First-principles data

Within r2SCAN+rVV10, ordered CuGa0.5Al0.5Se2 (I-4, No. 82) is found to have a volume of 21.4 Å³/atom.

B2 RhAl (Pm-3m, No. 221) (under uniaxial strain of -0.5% in the [111] direction) was studied in DFT-PBEsol, where its volume equals 13.1 Å³/atom.

Hf2S (P6_3/mmc, No. 194) was studied in DFT-r2SCAN, where its volume equals 19.4 Å³/atom.

NaAlTe2 (Pna2_1, No. 33) was studied in DFT-r2SCAN, where its volume equals 34.4 Å³/atom.

Within DFT-r2SCAN, LiMo3Se3 (P6_3/m, No. 176) is found to have a volume of 20.3 Å³/atom.

Within r2SCAN+rVV10, Li2Cu3Mn5Te10 (P2, No. 3) is found to have a volume of 28.3 Å³/atom.

macedonite (PbTiO3) was studied in DFT-PBE (remark: doubtful: it relaxed to a cell whose proportions differ from the given one's by over 8%), where its volume equals 14.1 Å³/atom. When it is measured, the volume is 12.63 Å³/atom (diffraction).

Fe2Si (P-3m1) was studied in DFT-r2SCAN, where its volume equals 10.6 Å³/atom.

Within DFT-PBEsol, TiAl2 (Cmcm, No. 63) is found to have a volume of 15.8 Å³/atom. When TiAl2 (Cmmm) is measured, the volume is 16.09 Å³/atom (diffraction).

Within r2SCAN+rVV10, TmCrTeO6 (P-31c) is found to have a volume of 11.8 Å³/atom.

PaAuSi (I4_1md, No. 109) was studied in DFT-r2SCAN, where its volume equals 20.6 Å³/atom.

Within DFT-PBE, CsAuO (I4/mmm, No. 139) is found to have a volume of 28.4 Å³/atom. When it is measured, the volume is 26.54 Å³/atom (diffraction).

AuCu3-type LaSn3 was studied in DFT-r2SCAN, where its volume equals 27.7 Å³/atom. As measured, it has a volume of 27.34 Å³/atom (diffraction).

K2CoO2 (P21/c) was studied in DFT-r2SCAN, where its volume equals 18.8 Å³/atom.

RuOCl2 (Immm, No. 71) was studied in DFT-PBE, where its volume equals 22.0 Å³/atom.

Within DFT-r2SCAN, CdBe(SCN)4 (P21) is found to have a volume of 25.4 Å³/atom.

Within r2SCAN+U, Mn2CrBrCl5 (Pmn2_1, No. 31) is found to have a volume of 23.9 Å³/atom.

Ni3Cu2Be5Ga2 (I4mm, No. 107) was studied in DFT-r2SCAN, where its volume equals 10.3 Å³/atom.

Within DFT-r2SCAN, ZrNbGe (I4/mmm) is found to have a volume of 18.6 Å³/atom.

PbLuO2F (Pnma, No. 62) was studied in r2SCAN+rVV10, where its volume equals 15.9 Å³/atom.

Within r2SCAN+D4, Cd3Te2Cl2 (I2_13, No. 199) is found to have a volume of 29.0 Å³/atom.

CsSb4O6I (P6/mmm, No. 191) was studied in r2SCAN+rVV10, where its volume equals 23.1 Å³/atom.

Hg3Cd2O4 (C2/m, No. 12) was studied in DFT-r2SCAN, where its volume equals 16.7 Å³/atom.

Li2Ag (P-3m1, No. 164) was studied in DFT-r2SCAN, where its volume equals 16.2 Å³/atom.

PbCO3 (R-3c, No. 167) was studied in DFT-HSE06, where its volume equals 15.0 Å³/atom. Measurements on PbCO3 (Pnma) find a volume of 13.50 Å³/atom (diffraction).

Within PET-OMAD-S (machine-learned potential), PbAlGeH (P3m1, No. 156) is found to have a volume of 18.7 Å³/atom.

InAl2NAs2 (I-4m2, No. 119) ((001) biaxial strain, ε = -1%) was studied in PET-OMat-S (machine-learned potential), where its volume equals 19.5 Å³/atom.

Within DFT-PBEsol, L21 ScNi2In is found to have a volume of 14.8 Å³/atom.

Within r2SCAN+rVV10, Cu3TiS4 (P-43m, No. 215) is found to have a volume of 19.6 Å³/atom.

BaHg (Pm-3m) was studied in DFT-r2SCAN, where its volume equals 36.1 Å³/atom.

Within DFT-r2SCAN, La5Mg (Cmmm) is found to have a volume of 34.8 Å³/atom.

Nb2Hf2C3 (I4/mmm) was studied in optB88-vdW, where its volume equals 13.3 Å³/atom.